Computed values

Compound; Space group; Case; experiment; Functional; Remark; Result
H3AsO3; R3c, #161; -; -; BSE on r2SCAN; -; "linear dichroism at the O 1s absorption edge 2.972 Mb; redshift of the first oxygen K-edge peak from the conduction band onset by the Bethe-Salpeter equation 3.2 eV"
ScNiB4; Cmmm, #65; -; -; r2SCAN; -; "ρ 4.66 g/cc; atomisation energy per atom 6.18 eV/atom; DOS(E_F) 0.31 per eV per atom"
α-quartz SiO2; P3121; (10-10) surface, 10.0 Å film; SiO2 (amorphous): surface electron affinity 0.9 eV (300 K, approximate); r2SCAN; -; conduction band minimum below the vacuum level 3.86 eV
CaBiO2Br; P2_1/m, #11; -; -; HSE06; -; calculated E_g 4.21 eV
ordered Mg0.75Cd0.25Te; Cm, #8; -; -; PBEsol; -; "harmonic average of the effective mass of holes over crystal directions 0.358 m_0; G_Hill 11.60 GPa; E_Hill 31.54 GPa; highest Gamma-point phonon wavenumber of the calculated cell 274.6 1/cm; energy relative to the composition-weighted average of CdTe and MgTe in their P63mc forms 1.839 meV/atom; Poisson's ratio (Hill) 0.360"
MgAl2Te2S2; R-3m, #166; -; -; r2SCAN; -; "largest principal effective mass of holes 6.75 m_0; hole density-of-states effective mass 2.07 m_0; splitting between the top two valence bands at the VBM 0.00 eV; minimum VB1–VB2 splitting over states near the VBM 0.00 eV; n-type N_v*K* 10.8"
LiBeAs; Pnma; -; LiBeAs (P4/nmm): volume 14.57 Å³/atom (diffraction); HSE06+D3; -; mean atomic volume 12.8 Å^3/atom
Br4Cl3F; Amm2, #38; -; -; r2SCAN+rVV10; -; "ρ 3.48 g/cc; decomposition energy (negative if stable) 31 meV/atom; atomisation energy per atom 1.57 eV/atom"
Cs2CrF5; P4/mmm, #123; -; -; HSE06; -; "largest atomic magnetic moment 2.41 μ_B; saturation magnetisation μ_0M_s 0.00 T; magnetic energy difference ΔE = E_other − E_FM (lowest-energy other order) -9 meV per magnetic atom"
K2LuZn3Ge3; P3m1, #156; -; -; r2SCAN; -; magnetic moment 0.00 μ_B/atom
sulvanite-type Cu3TaSe4; P-43m; -; -; r2SCANh; -; "calculated lowest direct bandgap 2.93 eV; ρ 6.23 g/cc; decomposition energy (negative if stable) -110 meV/atom"
TiSiC2; R3m, #160; +1% equibiaxial strain in (0001); -; PBEsol; -; "lowest q = 0 optical phonon frequency ν_opt (minus sign if imaginary) 170.2 1/cm; mean high-frequency relative permittivity 13.18; long-wavelength index of refraction (isotropic average) 3.630"
WSe2–15% MoSe2 solid solution with 10^20.67 cm⁻³ Nb doping, grown at 1075 °C (anion share 0.5); -; -; -; VASP (PBEsol with hybrid band edges); -; "common logarithm of the number of holes per cubic centimeter 20.67; acceptor binding energy 0.141 eV; log₁₀ of the solute saturation concentration in cm⁻³ 20.83; supersaturation Δμ -0.102 eV"
Cs2AgTaS4; Fddd, #70; -; -; HSE06; -; calculated lowest direct bandgap 3.64 eV
6-µm-thick diamond-cubic carbon drift layer doped at 4×10¹⁵ cm⁻³; -; -; -; VASP (PBE); an upper limit; log10 of the tunneling current at the breakdown voltage -20 A/cm²
ordered WS1.5Te0.5; Pmc2_1, #26; free-standing 2D crystal, 2L; -; PBE+D3(BJ); -; cleavage energy 0.64 J m⁻²